Task: estimate the r²SCAN+rVV10 result for triclinic BiScS2 [P1, no. 1].
Answer: energy above hull 54 meV/atom, cohesive energy 4.65 eV/atom, density 5.26 g/cm³ and formation energy with spin-orbit coupling -1.408 eV/atom

Q: What does r²SCAN give for Li2ZnS2 [P3m1]?
A: The mean Bader charge (Li) is 0.89 e, the mean Bader charge (Zn) is 0.90 e and the mean Bader charge (S) is -1.34 e.

Q: What does r²SCAN give for Sc5ZrAl3 [P63/mcm]?
A: The states at the Fermi level is 0.83 per eV per atom.

Task: estimate the r²SCAN result for tetragonal MnPd5Bi [P4/mmm, no. 123].
Answer: bulk modulus 135 GPa

Task: estimate the r²SCAN result for monoclinic SrAu2Sn3 [C2/m, no. 12].
Answer: volume 25.9 Å³/atom

Task: estimate the r²SCAN+rVV10 result for the SnO/phosphorene vdW heterojunction.
Answer: binding energy 14.9 meV/Å², spacing 3.71 Å and interface dipole -0.132 eV

Q: What does r²SCAN give for tetragonal KAuF4 [I4/mcm, no. 140]?
A: The field gradient Vzz (K) is 0.166 ×10²¹ V/m², the field gradient's asymmetry (K) is 0.00, the quadrupole coupling size (K) is 0.242 MHz, the highest NQR line (K) is 0.121 MHz, the field gradient Vzz (F) is 22.2 ×10²¹ V/m² and the field gradient's asymmetry (F) is 0.04.

Task: estimate the GGA-PBEsol result for BaVO3 [Pm-3m] (+3% uniaxial strain along [111]).
Answer: lattice constant a 3.922 Å, density 6.508 g/cm³, mean distance to the nearest neighbour 2.117 Å, shortest distance from Ba to its first shell of neighbours 2.740 Å, longest distance from Ba to its first shell of neighbours 2.806 Å and mean transverse strain -0.604 %
As measured, unstrained BaVO3 (Pm-3m) has a = 3.943 Å (295 K, Rietveld analysis of diffraction data).

Q: What does BEEF-vdW give for sursassite (Mn2Al3Si3O11(OH)3)?
A: The calculated least direct gap is 2.72 eV.

Q: What does r²SCAN with spin–orbit coupling give for positive charge carriers (holes) in tetragonal Sr8Sb4OF2 [I4/mmm, no. 139]?
A: The highest power factor over relaxation time (with a coefficient of at least 100 microvolt per K, 300 K) is 3.2 ×10¹⁰ W/(m K² s), the highest power factor over relaxation time (with a coefficient of at least 100 microvolt per K, 600 K) is 9.2 ×10¹⁰ W/(m K² s) and the highest power factor over relaxation time (with a coefficient of at least 100 microvolt per K, 900 K) is 20 ×10¹⁰ W/(m K² s).

Q: What does r²SCAN give for monoclinic CaY2Co [C2/m, no. 12]?
A: The mean Bader charge (Ca) is 0.97 e, the mean Bader charge (Y) is 0.63 e and the mean Bader charge (Co) is -2.22 e.

Task: estimate the r²SCAN+rVV10 result for cubic Rb2LiDyBr6 [Fm-3m, no. 225] (remark: has imaginary modes; without LO-TO splitting).
Answer: highest zone-center phonon 234 cm-1

Q: What does r²SCAN give for trigonal BaSr2O3 [P-3m1, no. 164]?
A: The highest mode slope is 5.6 cm-1/GPa, the highest mode Gruneisen parameter is 1.12, the least Gruneisen parameter of modes from 50 cm-1 is 1.0 and the bulk modulus is 86 GPa.

Task: estimate the r²SCAN result for Hf5Sn3O [P63/mcm].
Answer: wavelength (dip in reflectance) 740 nm and reflectance (dip in reflectance) 44 %

Task: estimate the r²SCAN result for orthorhombic TiRuSi [Ima2, no. 46].
Answer: density 6.95 g/cm³

Task: estimate the r²SCAN with spin–orbit coupling result for 4H-SrMnO3 [P63/mmc, no. 194].
Answer: magnetic anisotropy constant -0.18 MJ/m³ and magnetic anisotropy energy -0.066 meV per magnetic atom

Q: What does GGA-PBEsol give for trigonal PtSi4C4Sn [P3m1, no. 156] (+0.5% biaxial strain in the (11-20) plane)?
A: The lowest optical phonon at the zone centre (negative if imaginary) is 50.41 cm⁻¹.

Q: What does r²SCAN give for trigonal Co2PtSb6 [P-31m, no. 162]?
A: The interband ε2 (0.5 eV) is 39, the interband ε2 (0.75 eV) is 18, the interband ε2 (1 eV) is 16, the interband ε2 (1.25 eV) is 16, the interband ε2 (1.5 eV) is 23 and the interband ε2 (2 eV) is 34.

Task: estimate the HSE06 result for tetragonal YbYV2O8 [I-4m2, no. 119].
Answer: calculated band gap 4.49 eV

Task: estimate the r²SCAN result for NaFe10Co12Bi2 [P4/mmm] (remark: the magnetic order is undecided).
Answer: largest atomic moment 3.09 μB, magnetisation 1.70 T, size of the spin polarisation at Fermi level 15 % and lead of parallel spins over the best other order 2 meV per magnetic atom

Task: estimate the r²SCAN+rVV10 shifted to the HSE06 gap result for C16H10Br2F4N2 [P-1].
Answer: refractive index at 589 nm (nearly perpendicular to the bc plane) 1.64, refractive index at 589 nm (at 5° from b) 1.82 and refractive index at 589 nm (nearly perpendicular to the ab plane) 2.03

Q: What does r²SCAN give for monoclinic BaSnV2O8 [C2/m, no. 12]?
A: The elastic constant (C46) is -8.0 GPa.

Q: What does HSE06 with spin–orbit coupling give for holes in Y2Cl3 [C2/m] (remark: The holes are so heavy that they may hop rather than move in bands, which the calculation assumes)?
A: The Seebeck coefficient at 600 K (doping 1e+18 per cm³) is 781 μV/K, the Seebeck coefficient at 600 K (doping 1e+19 per cm³) is 582 μV/K, the Seebeck coefficient at 600 K (doping 1e+20 per cm³) is 384 μV/K and the Seebeck coefficient at 600 K (doping 1e+21 per cm³) is 182 μV/K.

Task: estimate the vdW-DF2 result for rhombohedral BaSrIrMg [R3m, no. 160] (remark: doubtful).
Answer: mean Fermi velocity 3.762 10⁵ m/s